Simulation summary

| compound | symmetry | functional | remark | formation energy from the elements [eV atom⁻¹] | measured |
|---|---|---|---|---|---|
| Ni₅Co | No. 123 | r2SCAN | - | 0.00 | - |
| TcCs₂I₆ | No. 225 | r2SCAN+rVV10 | - | -1.00 | - |
| A15 Nb3Sn | Pm-3n | r2SCAN | - | -0.23 | NbSn0.3333 (alloy, Pm-3n): formation enthalpy = -21.59 kJ/mol (298 K, Knudsen effusion mass spectrometry at high temperature) |
| InZnZr₄C₂ | No. 187 | r2SCAN | - | -0.70 | - |
| SnPt₃ | No. 225 | r2SCAN | - | -0.25 | SnPt3 (phase not stated): formation enthalpy = -0.52 eV/atom |
| orthorhombic VGdO₃ | - | r2SCAN | not the ground state; doubtful: it includes the strain energy of another functional's geometry | -3.27 | - |
| AlIrRh₄Sc₂B₂ | No. 127 | r2SCAN | - | -1.01 | - |
| CaB₃O₃(OH)₅·4H₂O | No. 14 | SCAN | it relaxed far from the starting structure | -1.66 | - |
| HfNb2NiSi4 | Pm | MACE-MPA-0 (machine-learned potential) | - | -0.53 | - |
| In₅Mg₃Au₄ | No. 215 | rev-vdW-DF2 | - | -0.34 | - |
| GaPtCa₂O₆ | No. 148 | HSE06 | - | -1.79 | - |
| Y6RhBi2 | P-62m | r2SCAN+rVV10 | - | -0.76 | - |